First-principles data

Crystal	Space group	System	measured	Theory	Result
cubic CoO	No. 225	-	standard entropy 12.66 cal/(mol K) (cubic, 298 K), heat capacity 55.2 J/(mol K) (298.15 K)	harmonic phonons (r2SCAN+U, with PBEsol+U's Born charges)	ratio of the lowest phonon gap's upper edge to its lower (1 if there is no gap) by r2SCAN+U 1; zero-point energy by r2SCAN+U 55.0 meV per atom; vibrational entropy at 298 K by r2SCAN+U 41.4 J/(mol K); harmonic heat capacity at 298 K by r2SCAN+U 41.6 J/(mol K)
K2Ba2SbAs	P-6m2	element: Ba	-	PET-OMAD, harmonic (on a structure that the potential relaxed and DFT didn't)	ratio of the lowest phonon gap's upper edge to its lower (1 if there is no gap) by a learned potential 1; zero-point energy by a learned potential 16.3 meV per atom; vibrational entropy at 298 K by a learned potential 292.8 J/(mol K); harmonic heat capacity at 298 K by a learned potential 147.0 J/(mol K); mean frequency of Ba's vibrations by a learned potential 82 cm⁻¹; root-mean-square displacement of Ba along one axis at 298 K by a learned potential 0.134 Å
orthorhombic HfGe	No. 63	element: Ge	-	PBEsol, harmonic	ratio of the lowest phonon gap's upper edge to its lower (1 if there is no gap) by PBEsol 1.31; zero-point energy by PBEsol 29.3 meV per atom; vibrational entropy at 298 K by PBEsol 69.4 J/(mol K); mean frequency of Ge's vibrations by PBEsol 193 cm⁻¹; mean force constant of Ge by PBEsol 171 N/m; root-mean-square displacement of Ge along one axis at 0 K by PBEsol 0.0373 Å
AuAl9	Cmcm	-	-	r2SCAN, quasi-harmonic to first order, at constant pressure, with the electrons' part, if any	heat capacity at constant pressure at 300 K by r2SCAN 235 J/(mol K)
Ta2TiC3	Immm	-	-	DFT-PBEsol	lowest optical phonon at the zone centre (negative if imaginary) 144.8 cm⁻¹; mean linear thermal expansion coefficient at 300 K 5.236 10⁻⁶/K; mean Grüneisen parameter at 300 K 1.770; heat capacity at constant pressure at 300 K 109.74 J/(mol K); entropy at 298.15 K 108.60 J/(mol K)
trigonal ordered Ga<sub>0.5</sub>In<sub>0.5</sub>P	No. 156	-	-	PET-OMAD-S (machine-learned potential)	entropy at 298.15 K 60.46 J/(mol K)
hexagonal RuOsB<sub>2</sub>	No. 187	element: Ru	-	PBEsol, harmonic, at constant volume	harmonic heat capacity at 298 K by PBEsol 72.8 J/(mol K)
AlH3	R-3c	at 1.5 GPa	AlH3 (R-3c) at ambient pressure: standard entropy 30 J/(mol K) (298.15 K, evaluated compilation)	DFT-PBEsol	entropy at 298.15 K 30.332 J/(mol K)
InGa3As4	P-4m2	-	-	PET-OMAD-S (machine-learned potential)	lowest optical phonon at the zone centre (negative if imaginary) 48.32 cm⁻¹; mean linear thermal expansion coefficient at 300 K 5.874 10⁻⁶/K; mean Grüneisen parameter at 300 K 0.654; heat capacity at constant pressure at 300 K 188.56 J/(mol K); entropy at 298.15 K 283.68 J/(mol K)
wurtzite ZnTe	P63mc	-	ZnTe (F-43m): linear thermal expansion coefficient 8.2 10⁻⁶/K (300 K), linear thermal expansion coefficient 8.3 10⁻⁶/K, heat capacity 49.7 J/(mol K) (298 K, experimental value from handbooks); ZnTe (zincblende, F-43m): linear thermal expansion coefficient 8.4 10⁻⁶/K (300 K), Grüneisen parameter 0.07 (low-temperature limit, from thermal expansion)	DFT-PBEsol	lowest optical phonon at the zone centre (negative if imaginary) 44.24 cm⁻¹; mean linear thermal expansion coefficient at 300 K 7.955 10⁻⁶/K; thermal expansion coefficient across the c axis at 300 K 7.845 10⁻⁶/K; thermal expansion coefficient along the c axis at 300 K 8.177 10⁻⁶/K; mean Grüneisen parameter at 300 K 0.838; heat capacity at constant pressure at 300 K 48.36 J/(mol K)
KCuSe	P63/mmc	element: Cu	-	r2SCAN, harmonic, at constant volume	harmonic heat capacity at 298 K by r2SCAN 72.3 J/(mol K)
tetragonal MgZn<sub>2</sub>Se<sub>3</sub>	No. 119	-	-	DFT-PBEsol	lowest optical phonon at the zone centre (negative if imaginary) 58.11 cm⁻¹; mean electronic relative permittivity 6.394; mean linear thermal expansion coefficient at 300 K 6.263 10⁻⁶/K; mean Grüneisen parameter at 300 K 0.669; heat capacity at constant pressure at 300 K 141.06 J/(mol K); entropy at 298.15 K 212.16 J/(mol K)
α-Li<sub>2</sub>O	-	10 GPa	Li2O (Fm-3m) at ambient pressure: linear thermal expansion coefficient 33.6 10⁻⁶/K (298 to 1273 K), heat capacity 54.1 J/(mol K) (298 K), standard entropy 37.6 J/(mol K) (298 K)	DFT-PBEsol	lowest optical phonon at the zone centre (negative if imaginary) 535.7 cm⁻¹; mean linear thermal expansion coefficient at 300 K 11.89 10⁻⁶/K; mean Grüneisen parameter at 300 K 1.197; heat capacity at constant pressure at 300 K 48.42 J/(mol K); entropy at 298.15 K 30.21 J/(mol K)
orthorhombic Y<sub>2</sub>ScTc	No. 62	-	-	PBEsol, quasi-harmonic to first order, at constant pressure, with the electrons' part, if any	heat capacity at constant pressure at 300 K by PBEsol 99.2 J/(mol K)
Na2BrCl	P4/mmm	-	-	DFT-PBE	mean linear thermal expansion coefficient at 300 K 45.83 10⁻⁶/K; mean Grüneisen parameter at 300 K 1.844; heat capacity at constant pressure at 300 K 104.32 J/(mol K); entropy at 298.15 K 166.24 J/(mol K)
tetragonal Ga<sub>3</sub>NAs<sub>2</sub>	No. 119	-	-	DFT-PBEsol	lowest optical phonon at the zone centre (negative if imaginary) 63.90 cm⁻¹; mean linear thermal expansion coefficient at 300 K 7.223 10⁻⁶/K; mean Grüneisen parameter at 300 K 0.962; heat capacity at constant pressure at 300 K 134.94 J/(mol K); entropy at 298.15 K 174.96 J/(mol K)